Simulation summary

hybrid DFT (HSE06) gives a (100)-oriented surface of ZrTaC2 (#129) (4.8-Å-thick slab) (remark: doubtful: it includes the strain energy of another functional's geometry) a surface energy of 3.67 J/m2.

r2SCAN with HSE06 band edges gives cobalt at the aluminum position in Al4C2SeS (#82) a zero phonon line (hole capture at charge -1) of 1.63 eV, a relaxation energy (hole capture at charge -1) of 0.28 eV, a mean phonon energy (hole capture at charge -1) of 60 meV, a lower bound on the Huang Rhys factor (hole capture at charge -1) of 4.7, a classical barrier to nonradiative capture (hole capture at charge -1) of 1.59 eV and an emission peak if radiative (hole capture at charge -1) of 1.34 eV.

DFT (r2SCAN) predicts that Pb5Ga3F19 (I4cm) has a volume of 14.5 Å³/atom. In experiments on it, the volume is 14.15 Å³/atom (298 K, diffraction).

HSE06+SOC gives electron carriers in orthorhombic Ca3AsN a Seebeck coefficient at 600 K (doping 1e+18 per cm³) of -541 μV/K, a Seebeck coefficient at 600 K (doping 1e+19 per cm³) of -345 μV/K, a Seebeck coefficient at 600 K (doping 1e+20 per cm³) of -165 μV/K and a Seebeck coefficient at 600 K (doping 1e+21 per cm³) of -48 μV/K.